Computed values

crystal; space group; case; functional; remark; result; measured
Be2 Mn3 Si4; C2/c; -; DFT-r2SCAN; -; "mean atoms-in-molecules (AIM) basin volume for Mn 12.4 Å^3; mean atoms-in-molecules (AIM) basin volume for Be 2.4 Å^3; mean atoms-in-molecules (AIM) basin volume for Si 13.0 Å^3"; -
Ga4 I5 In1; Immm; -; r2SCAN+rVV10; -; "dNN(Ga–I) 3.21 Å; dNN(In–I) 3.29 Å"; -
InGeSbTe3; P3m1; -; SevenNet-0 (machine-learned potential); without LO-TO splitting; ω_max(Γ) 165 1/cm; -
Ge1 P1 Sr4; P4/mmm; -; DFT-r2SCAN; -; "mean net atomic charge of Sr from Bader analysis 1.28 e; mean net atomic charge of Ge from Bader analysis -2.77 e; mean net atomic charge of P from Bader analysis -2.33 e"; -
Ba1 O6 Ru2; P-31m; -; r2SCAN with the gap of HSE06, with independent particles; -; "thin-film extinction coefficient (k) at λ = 248 nm 1.09; index of refraction of the film at 248 nm 2.23"; -
Zr4Cu4In3Sn; P-43m; -; DFT-r2SCAN; -; formation enthalpy -0.4 eV/atom; -
Ca2 Ge4 In1 Pd3; P-4m2; -; DFT-r2SCAN; -; "mean net atomic charge of Ca from Bader analysis 1.43 e; mean net atomic charge of Pd from Bader analysis -0.79 e; mean net atomic charge of In from Bader analysis 0.35 e; mean net atomic charge of Ge from Bader analysis -0.21 e"; -
C6H12N2O6P2Zn2; P21/c; -; r2SCAN+rVV10; elastically unstable; "elastic stiffness C44 24.6 GPa; elastic stiffness C55 20.0 GPa; elastic stiffness C66 10.8 GPa; elastic stiffness C15 -1.0 GPa; elastic stiffness C25 -3.2 GPa; elastic stiffness C35 -3.2 GPa"; -
amorphous ZrLuOx (Zr:Lu = 83:17); -; -; r2SCAN+rVV10; a learned potential made the glass; "density (d) 6.097 g/cm³; Young's modulus of elasticity 124.858 GPa; average cation coordination number 6.407; avg. bond length 2.146 Å; formation energy -3.683 eV/atom"; -
Ir1 Rh2 Y3 Zn3; P-62m; -; DFT-r2SCAN; -; volume per atom 19 Å^3/atom; -
Nb1 P2 S8; Cmce; hole-type charge carriers; HSE06+SOC; The holes are so heavy that they may hop rather than move in bands, which the calculation assumes; "S at carrier concentration 1e+18 cm⁻³ and T = 900 K 711 μV/K; S at carrier concentration 1e+19 cm⁻³ and T = 900 K 512 μV/K; S at carrier concentration 1e+20 cm⁻³ and T = 900 K 312 μV/K; S at carrier concentration 1e+21 cm⁻³ and T = 900 K 89 μV/K"; -
Ge1 Si1 Sn1; C2/m; -; DFT-PBEsol; -; "frequency of the lowest Γ-point optical mode (negative values denote imaginary frequencies) 52.53 1/cm; orientation-averaged phonon thermal conductivity at 300 K 22.48 W m-1 K-1; Tr(κL)/3 at 300 K with zero isotopic mass variance 24.15 W m-1 K-1"; -
Pt4 Y1; Imma; -; DFT-r2SCAN; with spin-orbit coupling; energy above the convex hull of competing phases 43 meV atom⁻¹; -
Cr1 Mg1 N8 Sc3 Zr3; R-3m; -; DFT-r2SCAN; -; formation enthalpy -1.8 eV/atom; -
Ga4AlN5; Imm2; -; r2SCAN+D3(BJ); -; volume per atom 11 Å^3/atom; -
Mg4 O9 V2; P-3c1; -; DFT-r2SCAN; -; "shear modulus 71 GPa; Young's modulus of elasticity 188 GPa"; -
Mn1 O4 P1; C2/c; -; r2SCAN+U; -; "averaged Mn self-IFC 323 N/m; averaged P self-IFC 961 N/m; averaged O self-IFC 347 N/m"; -
NdTaO4; C2/c; -; r2SCAN shifted to the HSE06 gap; -; "static index of refraction (electronic only) 2.03; high-frequency relative permittivity 4.13; refractive index n (λ = 589 nm) 2.07; zero-frequency electronic birefringence Δn(0) 0.077; 589 nm birefringence 0.083; Abbe number (νd) 43"; electronic permittivity 4.57 (M-type fergusonite, I2/a, ceramic, 300 K, infrared reflectivity fit)
Li1 Na1 O7 P2 Zn1; C2221; -; DFT-r2SCAN; -; "dNN(P–O) 1.50 Å; dNN(Li–O) 1.91 Å; dNN(Zn–O) 1.95 Å; dNN(Na–O) 2.42 Å"; -
N1 Pb1 Sc1 Ti1; P-6m2; -; r2SCAN+SOC; -; volume per atom 16 Å^3/atom; -
Mo2 O8 Zr1; C2/m; -; DFT-r2SCAN; -; "Tr(ε∞)/3 4.20; orientationally averaged static dielectric constant ε(0) 16.5; average polar optical phonon (POP) energy 70 meV; mean phonon energy 48 meV"; -
Bi2 O6 Se1; Ccce; at 300 K; DFT-r2SCAN; -; "intragranular κ_lat along the a axis (grain size 100 nm) 1.8 W m-1 K-1; intragranular κ_lat along the b axis (grain size 100 nm) 0.86 W m-1 K-1; intragrain lattice thermal conductivity along c for a grain size of 100 nm 1.7 W m-1 K-1"; -
Mg4TaNbN6; Cm; -; DFT-r2SCAN; -; "frequency of the lowest Γ-point optical mode (negative values denote imaginary frequencies) 154.5 1/cm; average ε∞ 5.063; zero-frequency electronic refractive index (directional average) 2.250"; -
Bi3 O2 S3; I4/mmm; oxygen vacancy; r2SCAN+rVV10 with HSE06 band edges; -; "(+2/+1) level relative to the valence band maximum 0.84 eV; (+2/+1) level's depth below the conduction band minimum 0.00 eV; (+1/0) level relative to the valence band maximum 0.84 eV; (+1/0) level's depth below the conduction band minimum 0.00 eV"; -
F-43m CdSe(110)/F-43m AlSb(110) heterojunction; -; -; r2SCAN+rVV10; -; Ev(CdSe) - Ev(AlSb) -1.09 eV; -
amorphous Sb39Se61; -; -; r2SCAN+rVV10; "a learned potential made the glass; this method failed its lab check; its conductivities tend to be low"; Allen-Feldman thermal conductivity at 600 K 0.181 W m-1 K-1; -
Ga2 Ge1 Nb2 Si1; Cmcm; -; DFT-r2SCAN; -; "theoretical density 7.22 g/cm³; energy above the convex hull of competing phases 105 meV atom⁻¹; energy of cohesion 4.84 eV/atom; density of states at the Fermi energy 0.37 per eV per atom"; -
La6SiP2Se3; C2/m; -; r2SCAN+rVV10; -; "Re εr at 633 nm wavelength 4.7; ε2 at 633 nm 4.0"; -
Cu1 In1 Ni1 Ti1; F-43m; -; HSEsol; -; compression modulus 159 GPa; -
B3 Co1 W3; Cmcm; substitutional niobium on the tungsten site (15-fold site), 1 in 18; DFT-r2SCAN; -; "lattice parameter a 3.172 Å; lattice parameter b 8.426 Å; c 10.74 Å; average distance from the dopant site to its 15 nearest neighbors 2.619 Å; volume change per atom 0.420 %"; -
4H-SiC; -; interstitial magnesium diffusion, 2+ charge state; CCSD(T) embedded in RPA+; "The region's orbitals weren't clearly set apart from the rest in both structures, so the two regions may not be alike; this method missed its lab check"; barrier height for (0 0 1) in-plane migration 2.68 eV; -
Pb3 S1 Se2; C2/c; -; DFT-PBEsol; -; "frequency of the lowest Γ-point optical mode (negative values denote imaginary frequencies) 34.92 1/cm; orientation-averaged phonon thermal conductivity at 300 K 1.294 W m-1 K-1; Tr(κL)/3 at 300 K with zero isotopic mass variance 1.296 W m-1 K-1"; -